PBEsol run on Mg2ZnO3 (P-3m1), (10-10) surface, 7.8 Å film finished: γ_surf = 2.67 J m⁻²
PBEsol run on fluorite-type SrCl2 (Fm-3m) finished: lowest zone-center optical phonon frequency (negative if imaginary) = 141.3 cm⁻¹, average κ_L at 300 K = 2.791 W/mK, Tr(κ_L)/3 at 300 K with zero isotopic mass variance = 2.813 W/mK; vs observed: thermal conductivity 2.3 W/(m K) (300 K)
r²SCAN run on Pt2Mo-type VNi2 (Immm) finished: cell volume per atom = 11.1 A^3/atom; vs observed: volume 11.57 Å³/atom (diffraction)
r²SCAN run on BiCuS₂ (Cmc2₁) finished: cell volume per atom = 22.3 A^3/atom; vs observed: BiCuS2 (Pnma): volume 21.85 Å³/atom (diffraction)